r²SCAN predicts that lanthanum platinum boride (LaPt2B) (P6222) has a mean coefficient of linear thermal expansion at 1000 K of 10.0 10⁻⁶/K and a mean coefficient of linear thermal expansion at 1300 K of 10.0 10⁻⁶/K.
r²SCAN predicts that holmium nickel germanide (HoNiGe3) (Cmmm) has a volume of 18 Å3/atom.
r²SCAN+rVV10 with HSE06 band edges gives a substitutional Mg impurity at the Cu site (Mg_Cu) in Cu2CdSnTeSe3 (Cm) a (+/0) charge transition level above the VBM of 0.59 eV and a (+/0) charge transition level below the CBM of 0.01 eV.
MACE-MPA-0 (machine-learned potential) predicts that terbium indium sulfide (TbInS2) (R-3m) has a volume of 27 Å3/atom.
TPSS predicts that Zr2TiHfO8 (C222) (remark: doubtful: it includes the strain energy of another functional's geometry) has a heat of formation of -3.4 eV per atom.
HSE06 predicts that copper iron chromium oxide (Cu2FeCrO4) (P-3m1) has a calculated smallest direct band-gap energy Eg,dir of 1.75 eV.
PBEsol gives intermetallic Au4Cu (I4/mmm) a bulk modulus K of 174 GPa.
r²SCAN predicts that ordered Cr2Sn0.5Ge0.5C (P-6m2) has a Cr 3d PDOS at EF (states/eV/Cr atom) of 0.74, a Sn 5s PDOS at EF (states/eV/Sn atom) of 0.024, a Sn 5p PDOS at EF (states/eV/Sn atom) of 0.23, a Ge 4s PDOS at EF (states/eV/Ge atom) of 0.032, a Ge 4p PDOS at EF (states/eV/Ge atom) of 0.39 and a C 2p PDOS at EF (states/eV/C atom) of 0.071.
r²SCAN gives Am4Zr3TiO14 (R-3m) a 300 K effective density of valence-band states NV of 5.3e+20 per cm³, a separation of the two highest valence bands in the VBM spin channel of 0.00 eV and a splitting between the highest spin-up and highest spin-down valence states of 2.14 eV.
r²SCAN predicts that platinum(II) oxide (Pmmm) has a volume of 13 Å3/atom. Measurements on PtO (P42/mmc) find a volume of 12.34 Å³/atom (diffraction).
r²SCAN predicts that Y4TaN5 (I4) has an elastic constant C11 of 389 GPa, an elastic constant C12 of 94.9 GPa, an elastic constant C13 of 78.0 GPa, an elastic constant C33 of 259 GPa, an elastic constant C44 of 124 GPa and an elastic constant C66 of 144 GPa.
r²SCAN with HSE06 band edges predicts that a substitutional F impurity at the O site (F_O) in brannerite-type magnesium metavanadate (C2/m) (4i site at (0.35, 0, 0.89), under the growth conditions most favorable for the defect) has an E_form (EF at midgap) of -0.03 eV.
LDA predicts that a neutral vacancy on the Ir sublattice (V_Ir) (next to 6 Ir, 4 Sc and 4 Ti) in intermetallic Sc3TiIr4 (P4/mmm) (32-site supercell) has an electronic density of states near the Fermi level (within about 0.4 eV) of 0.527 states/eV per atom.
r²SCAN predicts that gold silicide (Au3Si) (P63/mmc) has a calculated band gap Eg of 0.0 eV.
r²SCAN+U gives rubidium plutonium tin bromide (RbPuSnBr6) (P312) an energy above the ground-state hull of 16 meV atom⁻¹ and a density ρ of 4.16 g/cm^3.
r²SCAN predicts that ordered Rb0.5K0.5BF4 (R-3m) has a basal-plane hole effective mass of 15 m_e and a hole mass parallel to the c-axis of 8.3 m_e.
r²SCAN+rVV10 gives C4H10Sb (P-1) a volume of 10 Å3/atom.
r²SCAN gives Cu9SbAs2S12 (I-42m) a heat of formation of -0.3 eV per atom.
LDA gives titanium tin niobium telluride (TiSn2NbTe8) (P3m1) an electronic density of states near the Fermi level (within about 0.4 eV) of 0.595 states/eV per atom.
PBEsol predicts that CrAg3Te4 (Ima2) has a volume of 26 Å3/atom.
HSE06 predicts that ZnGe (Cmc21) has a calculated band gap Eg of 0.0 eV.
HSE06 predicts that a substitutional Al impurity at the B site (Al_B) in calcium palladium nickel boride (CaPdNi3B) (P6/mmm) (1 of 6 replaced) has an electronic density of states near the Fermi level (within about 0.4 eV) of 0.286 states/eV per atom.
HSE06 predicts that Ge on Al's site next to Ge on Al's site in wurtzite AlN (P63mc) (remark: shallow levels aren't counted) has an upper limit of the stable charge-state range of 2 e.
r²SCAN gives intermetallic Ga5Al (P21/m) a hyperbolic spectral bandwidth Δ(ħω) of 0.00 eV and an average imaginary part of the interband relative permittivity (800–2500 nm) of 56.